- monoclinic LiCuZn4Al2O8 [Pm]: DFT-r2SCAN volume 11 Å^3/atom
- ε-InSe, -3% uniaxial strain parallel to [0001]: DFT (LDA) volume 27 Å^3/atom
- triclinic CaMnP2O7 [P-1]: r²SCAN+U volume 12 Å^3/atom; vs expt.: volume = 11.81 Å³/atom (diffraction)
- trigonal Ba6As3Br2Cl [P-3m1]: r²SCAN+rVV10 volume 37 Å^3/atom
- SbAuNiSn [P3m1]: SCAN volume 19 Å^3/atom
- monoclinic CdSbAs [C2]: r²SCAN+rVV10 volume 28 Å^3/atom
- monoclinic CsBe2P3O10 [C2/c]: DFT-r2SCAN volume 14 Å^3/atom
- rhombohedral LiCo2IO6 [R3]: DFT-r2SCAN volume 10 Å^3/atom
- Sc2GeSe [R-3m]: DFT-r2SCAN volume 21 Å^3/atom
- tetragonal MnScN2 [I41/amd]: DFT-HSE06 volume 11 Å^3/atom
- tetragonal ZnRh2NiC [P4/mmm]: SCAN+rVV10 volume 12 Å^3/atom
- tetragonal Ba3Ti2O7 [I4/mmm]: DFT-r2SCAN volume 14 Å^3/atom
- orthorhombic ordered CdS0.6Te0.4 [Imm2], +0.75% (010) biaxial strain: Stillinger-Weber (force field) volume 28 Å^3/atom
- Rb2SrBeH6 [P-1]: DFT-r2SCAN volume 17 Å^3/atom
- Cr4Al23 [P63/mmc]: r²SCAN+rVV10 volume 15 Å^3/atom
- tetragonal SrPd3Te [I4mm]: DFT-r2SCAN volume 22 Å^3/atom
- orthorhombic CaSc2Se3 [Immm]: DFT-PBEsol volume 21 Å^3/atom
- TiAl6 [C2/m]: DFT-HSE06 volume 16 Å^3/atom
- triclinic W4PoTe11O48 [P-1]: r²SCANh volume 12 Å^3/atom
- monoclinic NbWMo [C2/m]: DFT-r2SCAN volume 16 Å^3/atom
- C5H8CuO5 [P21/c]: r²SCAN+rVV10 volume 9 Å^3/atom; vs expt.: volume = 8.87 Å³/atom (294 K, diffraction)
- rhombohedral CsLaSTe [R3m], -2.4% (0001) biaxial strain: DFT-PBEsol volume 35 Å^3/atom
- monoclinic PtRu2(NH3)10Cl10 [C2/m]: r²SCAN+rVV10 volume 11 Å^3/atom
- monoclinic Sr2AgAuO4 [C2/m]: DFT-r2SCAN volume 16 Å^3/atom